composition, source, volume of the conventional unit cell
"Na3MgCl(CO3)2 (northupite, Fd-3, Z = 16)", experimental, "2839 Å³, or 13.65 Å³ per atom"
"FeF3 (hexagonal tungsten bronze, P6/mmm, Z = 3, 298 K)", experimental, "180.6 Å³, or 15.05 Å³ per atom"
"K2HgH4PtC6N6O2 (P21/c, 44 atoms per cell, diffraction)", experimental, "713.5 Å³, or 16.22 Å³ per atom"
"AuClO (R-3, hexagonal axes, Z = 18, diffraction)", experimental, "1025 Å³, or 18.98 Å³ per atom"
"Li (bcc, Im-3m, 2 atoms per cell, higher-temperature allotrope)", experimental, "43.24 Å³, or 21.62 Å³ per atom"
"SrAu2O4 (I41/a, Z = 4, powder X-ray diffraction)", experimental, "388.8 Å³, or 13.89 Å³ per atom"
"Ca2MgSi2O7 (P-421m, Z = 2, 300 K, diffraction)", experimental, "307.4 Å³, or 12.81 Å³ per atom"
"Co2CuO4 (alloy, Fd-3m, 56 atoms per cell, powder XRD)", experimental, "537.6 Å³, or 9.60 Å³ per atom"
"NaNbO3 (Pmc21, Z = 4, diffraction)", experimental, "245.7 Å³, or 12.28 Å³ per atom"
"ZnO (P63mc, Z = 2)", experimental, "47.59 Å³, or 11.90 Å³ per atom"
"SrGe2 (P-3m1, 3 atoms per cell, diffraction)", experimental, "75.34 Å³, or 25.11 Å³ per atom"
"AlP (F-43m, 8 atoms per cell, 300 K)", experimental, "163.4 Å³, or 20.43 Å³ per atom"
"K2ReF8 (Pnma, Z = 4, diffraction)", experimental, "658.9 Å³, or 14.98 Å³ per atom"
"RbCeH2S2O9 (P21/c, Z = 4, 296 K, diffraction)", experimental, "815.4 Å³, or 13.59 Å³ per atom"
"C3H4O2 (P212121, 72 atoms per cell, 150 K, diffraction)", experimental, "619.4 Å³, or 8.60 Å³ per atom"
"PbS (galena, Fm-3m, Z = 4)", experimental, "209.2 Å³, or 26.15 Å³ per atom"
"Rb2S5 (P212121, 28 atoms per cell, diffraction)", experimental, "809.3 Å³, or 28.90 Å³ per atom"
"C8H9NO6 (Pc, Z = 2, 298 K, diffraction)", experimental, "487 Å³, or 10.14 Å³ per atom"
"MnO (rhombohedrally distorted rock salt, R-3m, hexagonal axes, 6 atoms per cell, powder, neutron total scattering)", experimental, "65.2 Å³, or 10.87 Å³ per atom"
"BaTb2PdO5 (P4/mbm, 18 atoms per cell, diffraction)", experimental, "253.1 Å³, or 14.06 Å³ per atom"
"NaS (R-3m, hexagonal axes, 6 atoms per cell, diffraction)", experimental, "157.4 Å³, or 26.23 Å³ per atom"
"Nd4S3Br6 (C2/c, Z = 4, diffraction)", experimental, "1431 Å³, or 27.52 Å³ per atom"
"Ho4Ir7Ge6 (U4Re7Si6 type, Im-3m, Z = 2)", experimental, "574.1 Å³, or 16.88 Å³ per atom"
"SrRh2 (MgCu2 type, Fd-3m, 24 atoms per cell, melted in iron crucible under helium)", experimental, "457.6 Å³, or 19.07 Å³ per atom"
"Pr2O3 (hexagonal, P-3m1, 5 atoms per cell)", experimental, "77.45 Å³, or 15.49 Å³ per atom"
"CePt2In7 (body-centered tetragonal, I4/mmm, 20 atoms per cell, diffraction)", experimental, "460.2 Å³, or 23.01 Å³ per atom"
"CdLi (γ cF16, Fd-3m, Z = 8)", experimental, "300.8 Å³, or 18.80 Å³ per atom"
"CsGdS2 (P63/mmc, 8 atoms per cell, 293 K, diffraction)", experimental, "234.8 Å³, or 29.35 Å³ per atom"
"TiCu2Te3 (C2/m, Z = 4, diffraction)", experimental, "551.4 Å³, or 22.98 Å³ per atom"
"CuH4C6N2Cl2 (P21/c, Z = 4, 298 K, diffraction)", experimental, "820.2 Å³, or 13.67 Å³ per atom"
"CdC2N4H8S2Cl2 (Pmn21, Z = 2, 293 K, diffraction)", experimental, "498.7 Å³, or 13.12 Å³ per atom"
"Ba2TeO (P4/nmm, Z = 2, 200 K, diffraction)", experimental, "252 Å³, or 31.49 Å³ per atom"